Simulation summary

Task: estimate the r2SCAN result for B2 CoAl (Pm-3m) (at 12 GPa).
Answer: average volume per atom 10.6 Å3/atom

Task: estimate the PBE result for cubic Al3Li (Pm-3m) (keeping the RhAl3 lattice).
Answer: density of electronic states g(E) within roughly 0.2 eV on either side of the Fermi level 0.297 states/eV per atom and mean Fermi velocity ⟨v_F⟩ 11.94 10⁵ m/s

Task: estimate the WC result for fcc palladium ((001)-plane biaxial strain: +2.25%, cell clamped out of plane).
Answer: calculated band gap E_g 0.00 eV
As measured, unstrained Pd (Fm-3m) has a band gap of 0 eV (a metal, no gap).

Task: estimate the a fit to the RPA's screening (on r2SCAN's bands) result for rhombohedral BaS4Sn3 (R3m).
Answer: screening wavenumber 1.21 Å⁻¹

Task: estimate the B3LYP result for orthorhombic Ba2O6ScTa (Pmm2).
Answer: calculated band gap E_g 2.98 eV
In the lab, Ba2O6ScTa (Fm-3m) shows a band gap of 4.66 eV (powder, diffuse reflectance).

Task: estimate the r2SCAN result for Mn4Ni4PtSn (R-3m).
Answer: average volume per atom 13.5 Å3/atom

Q: What does r2SCAN give for tetragonal KLiSe (P4/nmm)?
A: The average volume per atom is 24.4 Å3/atom.
In the lab, KLiSe (P4/nmm) shows a volume of 24.62 Å³/atom (diffraction).

Task: estimate the r2SCAN+U result for CrO2H (R-3m).
Answer: mass density 4.15 g/cm³ and E_hull (compound itself excluded from the hull) 15 meV per atom
In experiments on CrO2H (bracewellite, Pnma), the density is 4.47 g/cm³ (single crystal).